Computed values

## Cs₃SrSn₂Cl₉ [P3̄m1, #164]
r²SCAN+rVV10 results
conduction-band density-of-states effective mass: 0.61 mₑ
N_C (300 K): 1.2e+19 per cm³
spacing of the two lowest CBs: 0.08 eV
effective mass of a hole (m*_h): 0.52 mₑ
hole density-of-states effective mass: 0.49 mₑ
N_V (300 K): 8.5e+18 per cm³

## MgCN₂ [P6₃/mmc, #194], at 3 GPa
HSE06+BSE results
binding energy of the lowest zero-momentum exciton: 1.187 eV
index of refraction at 589 nm (excitons included): 1.897

## PtSi₄ [Ccce, #68]
rev-vdW-DF2 results
remark: doubtful: it includes the strain energy of another functional's geometry
ΔE_f: -0.15 eV atom⁻¹

## Sc₃Zn₂Al [Cmmm, #65]
r²SCAN results
R at λ = 450 nm: 49 %
R at λ = 550 nm: 54 %
R at λ = 633 nm: 56 %
R at λ = 650 nm: 56 %

## Bi₂AsS₂ [C2/m, #12], missing As atom
r²SCAN+rVV10 with HSE06 band edges results
unpaired electron number in the q = +1 state: 0.00
unpaired electron number in the q = 0 state: 1
unpaired electron number in the q = -1 state: 0.00

## Nb₂Se₃ in contact with 3C-SiC (001)
r²SCAN with HSE06 band edges results
remark: this method failed its lab check
electron barrier height: 0.14 eV
hole barrier height: 2.09 eV

## ordered Hg₀.₅Zn₀.₅S [Pmc2₁, #26], at 300 K
r²SCAN results
median velocity of phonons carrying heat along the best-conducting direction: 1.7 km s⁻¹
median relaxation time of heat-carrying phonons along the highest-κ direction: 4.8 ps

## moganite (SiO2) [C2/c], -1.5% uniaxial strain along [100]
non-SCC DFTB (tight binding) results
volume: 12.4 Å³ per atom
lab value: unstrained SiO2 (C2/c): volume 12.67 Å³/atom (298 K, diffraction)

## CaCoF₄ [I4₁/a, #88], (101) surface, 9.4 Å film
GGA-PBEsol results
CBM depth below vacuum: 3.29 eV

## Y₃Pd₃InAl₂ [Amm2, #38]
r²SCAN results
R at λ = 450 nm: 47 %
R at λ = 550 nm: 48 %
R at λ = 633 nm: 49 %
R at λ = 650 nm: 50 %

## Hf₈Bi [I4/mmm, #139]
r²SCAN results
wavelength of the reflectance dip: 400 nm
minimum reflectance of the dip: 46 %

## NaPt3O4 [Pm-3n]
r²SCAN results
N(E_F) including spin-orbit coupling: 0.13 per eV per atom
atomization energy per atom with SOC: 4.40 eV atom⁻¹

## RbBiBr4 [C2/c]
r²SCAN+rVV10 results
magnitude of C_Q(Bi): 38.7 MHz
highest Bi NQR frequency: 6.45 MHz

## Tl₄InP₃S₃ [Pmm2, #25]
B1WC results
calculated E_g: 0.82 eV

## Na₂Y₂HfSe₆ [C2/m, #12]
r²SCAN+rVV10 results
volume: 26.1 Å³ per atom

## Zn2GeSiP4 [I-4], Si vacancy
r²SCAN with HSE06 band edges results
E_ZPL (electron capture, initial charge +1): 1.41 eV
Franck–Condon relaxation energy on electron trapping by the +1 charge state: 0.35 eV
peak photon energy emitted if electron capture by the +1 charge state is radiative: 1.06 eV
full width at half maximum of the emission band at 300 K for electron capture at charge +1: 0.33 eV